compound & space group & case & method & remark & result & experiment \\
\hline
rhombohedral Ge$_3$Si$_4$C$_7$ & No. 160 & - & DFT (PBEsol) & - & elastic constant C13 58.81 GPa; elastic constant C33 499.1 GPa; elastic constant C44 145.7 GPa; Poisson's ratio (Hill average) 0.177; Vickers hardness (empirical estimate) 25.60 GPa; longitudinal speed of sound in a polycrystal 9.832 km/s & - \\
EuYbInS4 & Pnma & - & r2SCAN+rVV10 & - & electrons per atom (filled shells, In 5s) 0.9; band centre from the Fermi level (filled shells, In 5s) -7.01 eV; electrons per atom (filled shells, In 5p) 1.5; electrons per atom (filled shells, S 3p) 4.7; band centre from the Fermi level (filled shells, S 3p) -2.75 eV & - \\
GaAs$_{0.5}$P$_{0.5}$ & No. 186 & chemically disordered alloy & HSE06 hybrid DFT & - & calculated band gap with spin-orbit coupling 1.70 eV & undoped GaP0.5As0.5 (alloy, F-43m): band gap = 2.0 eV (300 K) \\
BaMgPdSn2 & I-4m2 & - & r2SCAN meta-GGA & - & nearest neighbours (Mg–Sn) 2.80 Å; nearest neighbours (Pd–Sn) 2.80 Å; nearest neighbours (Ba–Sn) 3.65 Å & - \\
monoclinic Cr(PO$_4$)F & No. 15 & absolute temperature 600 K & r2SCAN+U & - & lattice thermal conductivity (a) 3.4 W/(m K); lattice thermal conductivity (b) 3.3 W/(m K); lattice thermal conductivity (c) 4.2 W/(m K) & - \\
Ba2Rh3PtSn4 & P-4m2 & - & r2SCAN meta-GGA & - & mean Bader basin volume (Ba) 25.2 Å³; mean Bader basin volume (Rh) 23.8 Å³; mean Bader basin volume (Pt) 25.3 Å³; mean Bader basin volume (Sn) 22.3 Å³ & - \\
NbRuSb half-Heusler & - & - & r2SCAN meta-GGA & - & powder d 71.3 pm/V; largest d with pump and harmonic polarised alike 97.4 pm/V; refractive index 4.485; Miller ratio 0.010 pm/V & - \\
hexagonal YNiSb & No. 194 & - & r2SCAN meta-GGA & - & states at the Fermi level 0.42 per eV per atom & - \\
SrMg(100) (Pm$\bar{3}$m)/PtSb(10$\bar{1}$0) (P6$_3$/mmc) stack & - & - & r2SCAN+rVV10 & - & work of separation 1.94 J/m²; shortest distance across 2.60 Å; contact potential -1.24 eV & - \\
trigonal Ti$_3$VGa$_2$ & No. 164 & - & r2SCAN meta-GGA & metallic, and in good metals electrons carry most of the heat & bulk over shear modulus 1.62; longitudinal sound speed 6.20 km/s; transverse sound speed 3.61 km/s; mean sound speed 4.00 km/s; Debye temperature 477 K; minimum lattice thermal conductivity 1.2 W/(m K) & - \\
(110)-oriented orthorhombic Al$_2$GeO$_4$F$_2$ surface & No. 62 & top layer half a plane of O, then Al, O, O, GeF$_2$, AlO, AlO, GeF$_2$, O, O, Al and 2 O & r2SCAN meta-GGA & - & outer atoms move out from slab middle (O) -0.13 Å & - \\
tetragonal NbVSi$_2$As$_2$ & No. 99 & - & r2SCAN meta-GGA & - & shear modulus 112 GPa; Young's modulus 271 GPa; Poisson ratio 0.21; density 6.36 g/cm³; hydrostatic bulk modulus 158 GPa; universal anisotropy index 0.17 & - \\
(010)-oriented triclinic BaAg$_2$CuV$_2$O$_8$ surface & No. 2 & top layer O, then O, Ag and AgVO, from the bulk band edges & r2SCAN meta-GGA & - & surface electron affinity 5.41 eV & - \\
monoclinic C$_5$H$_4$BrCl$_2$CuN & No. 15 & - & r2SCAN+rVV10 & - & gap slope with pressure -43.5 meV/GPa; calculated gap slope with log volume 0.59 eV; calculated least direct gap slope with log volume 0.54 eV; log moment slope with log volume 0.03; hydrostatic bulk modulus 13.6 GPa & - \\
K3Mn2Br8 & R-3m & - & r2SCAN+U+rVV10 & - & field gradient Vzz (Mn) -2.54 ×10²¹ V/m²; field gradient's asymmetry (Mn) 0.00; quadrupole coupling size (Mn) 20.2 MHz; highest NQR line (Mn) 6.07 MHz & - \\
tetragonal MgGaN & No. 129 & - & r2SCAN meta-GGA & - & mean on site force constant (Mg) 126 N/m; mean on site force constant (Ga) 162 N/m; mean on site force constant (N) 207 N/m & - \\